Calculated properties

ScCmO4 (space group P4/mmm) was studied in DFT-r2SCAN, where its Cm local moment m_Cm equals 5.47 μB and its μ_O equals -0.24 μB.
the thallium europium iodide TlEuI3 (space group Cmcm, orthorhombic) was studied in r²SCAN+rVV10, where its μ_Eu equals 6.92 μB.
Within r²SCAN+U, Cr2CuMn3O24P6 (space group P1, triclinic) is found to have a μ_Cu of -1.01 μB.
the sodium strontium cadmium fluoride NaSrCdF6 (space group P312, trigonal) was studied in DFT-r2SCAN, where its μ_Cd equals 0.20 μB and its μ_F equals 0.14 μB.
Within DFT-r2SCAN, the Mg-Zr-Au compound Mg4ZrAu5 (space group P4/mmm, tetragonal) is found to have a μ_Zr of 0.44 μB.
Within r²SCAN+rVV10, Cs2Ag2Ni(SCN)6·2H2O (space group P2_1/c, monoclinic) is found to have a μ_Ni of 1.67 μB.
Within DFT-r2SCAN, the strontium platinum aluminum oxide Sr2PtAlO6 (space group R-3m, rhombohedral) is found to have a μ_Pt of 0.28 μB.
Within r²SCAN+U, the iron rhodium oxide Fe2RhO6 (space group P4_2/mnm, tetragonal) is found to have a μ_Fe of 3.69 μB and a μ_Rh of -0.73 μB.
chromium antimony trisulfide (space group Pnma, orthorhombic) was studied in r²SCAN+rVV10, where its μ_Cr equals 2.75 μB. Experiment gives it an ordered moment of 2.37 μB (for Cr, neutron powder diffraction).
AgCu2F8Ge (space group P-1, triclinic) was studied in r²SCAN+U, where its μ_Cu equals 0.41 μB.
the gadolinium palladium phosphide GdPdP (space group P6_3/mmc, hexagonal) was studied in DFT-r2SCAN, where its μ_Gd equals 7.06 μB, its μ_Pd equals -0.04 μB and its μ_P equals -0.06 μB.
Within DFT-r2SCAN, the Zr-Ni-Rh-Pd compound ZrNiRhPd (space group Pmmm, orthorhombic) is found to have a μ_Zr of -0.07 μB, a μ_Ni of 0.47 μB, a μ_Rh of 0.18 μB and a μ_Pd of 0.09 μB.
V3Fe2N (space group P4132) was studied in DFT-r2SCAN, where its μ_Fe equals 2.52 μB.
Within DFT-r2SCAN, the manganese cobalt zinc carbide MnCo2ZnC (space group P4/mmm, tetragonal) is found to have a μ_Mn of 2.89 μB, a μ_Co of 1.31 μB, a μ_Zn of -0.09 μB and a μ_C of -0.09 μB.
the Ti-Mn-Co-Rh compound TiMnCoRh (space group F-43m, cubic) was studied in DFT-r2SCAN, where its μ_Ti equals -0.39 μB, its μ_Mn equals 3.73 μB, its μ_Co equals 1.49 μB and its μ_Rh equals 0.49 μB.
Within DFT-r2SCAN, the Cr-Ni-Rh compound CrNi5Rh6 (space group Cmmm, orthorhombic) is found to have a μ_Cr of -2.55 μB.
Within DFT-r2SCAN, the V-Fe-Pt compound VFe4Pt (space group F-43m, cubic) is found to have a μ_V of -2.28 μB, a μ_Fe of 2.71 μB and a μ_Pt of 0.30 μB.
Within r²SCAN+U, K2TlPuBr6 (space group P21/c) is found to have a μ_Pu of 4.81 μB.
the Y-Co-Pd compound Y12Co6Pd (space group Im-3, cubic) was studied in DFT-r2SCAN, where its μ_Y equals -0.12 μB, its μ_Co equals 0.86 μB and its μ_Pd equals -0.03 μB.
the Ba-Ag-Ga compound Ba2AgGa (space group R3m, rhombohedral) was studied in r²SCAN+rVV10, where its μ_Ga equals -0.07 μB.
Within DFT-r2SCAN, the Ti-V-Mo compound TiVMo (space group P3m1, trigonal) is found to have a μ_Ti of -0.10 μB, a μ_V of 0.65 μB and a μ_Mo of -0.18 μB.
CuZn11Mo12O48 (space group P1) was studied in r²SCAN+U, where its μ_Cu equals 0.73 μB.
Within r²SCAN+U, ordered K0.5Li0.5PuO2 (space group Cmcm, orthorhombic) is found to have a μ_Pu of 4.34 μB.
Within DFT-r2SCAN, the Zr-Fe-Ga compound ZrFe4Ga (space group F-43m, cubic) is found to have a μ_Zr of -0.66 μB, a μ_Fe of 2.40 μB and a μ_Ga of -0.12 μB.